Simulation summary

tetragonal CsAuCl3 perovskite in I4/mmm, tetragonal (using the r2SCAN-rVV10 relaxed structure) was studied in mBJ, where its calculated band gap equals 0.4 eV.

Mg2FeGa3 in Cmcm was studied in r2SCAN meta-GGA, where its calculated band gap equals 0.0 eV.

Within SCAN+rVV10, Hf2Ti2Al3 in P6/mmm, hexagonal is found to have a calculated band gap of 0.0 eV.

Within HSE06 hybrid DFT, Bi2O2Se in I4/mmm (+1% uniaxial strain along [001]) is found to have a calculated band gap of 1.2 eV.

Rb3CeF6 in Fm-3m, cubic was studied in HSE06 hybrid DFT, where its calculated band gap equals 2.8 eV.

Within HSE06 hybrid DFT, Mg2PSe in R3m, rhombohedral is found to have a calculated band gap of 1.1 eV.

Ba2Sr2MnFeTa2O12 in P-4m2, tetragonal was studied in HSE06 hybrid DFT, where its calculated band gap equals 2.2 eV.

Within HSE06 hybrid DFT, NaPuSnCl6 in P-31c, trigonal is found to have a calculated band gap of 3.3 eV.

SrPtAu4 in P-6m2, hexagonal was studied in DFT-LDA, where its calculated band gap equals 0.0 eV.

TaIrGa5 in P4/mmm, tetragonal was studied in DFT-LDA, where its calculated band gap equals 0.0 eV.

Within r2SCAN meta-GGA, ScSbO3 in Pna21 is found to have a calculated band gap of 3.3 eV.

Within DFT-LDA, a (110) film of Sr3Zn2Sn4 (about 9 Å thick (on the ordered crystal's own axes), with Si for the outermost Sn) is found to have a calculated band gap of 0.0 eV.

CsAs4N3O6 in P6/mmm, hexagonal was studied in GGA-PBEsol, where its calculated band gap equals 2.7 eV.

Within HSE06 hybrid DFT, alpha-CsHF2 in I4/mcm is found to have a calculated band gap of 8.6 eV.

Within HSE06 hybrid DFT, BiScTe3 in R3m, rhombohedral is found to have a calculated band gap of 1.4 eV.

Within HSE06 hybrid DFT, KAsO3 in P-1, triclinic is found to have a calculated band gap of 5.4 eV.

Within HSE06 hybrid DFT, cubic GeTe in Fm-3m (at 2 GPa) (remark: doubtful) is found to have a calculated band gap of 0.3 eV. When GeTe (distorted rock salt, R3m) at ambient pressure is measured, the band gap is 0.6 eV.

MnPtNi4 in Cmmm, orthorhombic was studied in PBEsol+DMFT, where its calculated band gap equals 0.0 eV.

Within HSE06 hybrid DFT, Sr2CuO2Br2 in I4/mmm, tetragonal is found to have a calculated band gap of 2.7 eV.

ordered Na0.25Li0.75F in Pm-3m, cubic was studied in HSE06 hybrid DFT, where its calculated band gap equals 10.3 eV.

Within HSE06 hybrid DFT, Li3Pr2(BO3)3 in P21/c, monoclinic (remark: 4f levels left out) is found to have a calculated band gap of 6.4 eV.

Within LDA+SOC, SiGe4C3 in I-42m (+1.5% biaxial strain in the (100) plane) is found to have a calculated band gap of 0.3 eV.

Within HSE06 hybrid DFT, LuSi in Cmcm, orthorhombic (using the HfSi cell parameters) is found to have a calculated band gap of 0.0 eV. As measured, unstrained LuSi (Cmcm) has a band gap of 0 eV (metallic, no gap).

Within DFT-LDA, monoclinic Ba2BiTaO6 is found to have a calculated band gap of 2.3 eV. Experimentally, Ba2BiTaO6 (R-3) has a band gap of 3.2 eV (film, 40 nm, optical absorption).

Within HSE06 hybrid DFT, the (10-10) surface of Ta4W5 in P-3m1 (11.7 Å film) is found to have a calculated band gap of 0.0 eV.

Cs2CrVS4 in Fddd, orthorhombic was studied in r2SCAN+rVV10, where its calculated band gap equals 0.2 eV.

Ba3TaN3Cl2 in P63cm, hexagonal was studied in r2SCAN meta-GGA, where its calculated band gap equals 2.2 eV.

Li2BaCrO4 in I-42m, tetragonal was studied in HSE06 hybrid DFT, where its calculated band gap equals 3.5 eV.

Within HSE06 hybrid DFT, Li2CaSnF8 in I-4, tetragonal is found to have a calculated band gap of 7.2 eV.

trigonal silver fulminate (AgCNO) in R-3 was studied in r2SCAN+rVV10, where its calculated band gap equals 3.3 eV.

Within HISS, the ordered Sc2Ga0.5Al0.5N(11-20) surface in P-6m2, hexagonal (film 6.4 angstroms in thickness) is found to have a calculated band gap of 0.0 eV.

Within HSE06 hybrid DFT, RbGeSbBr6 in P312 is found to have a calculated band gap of 3.4 eV.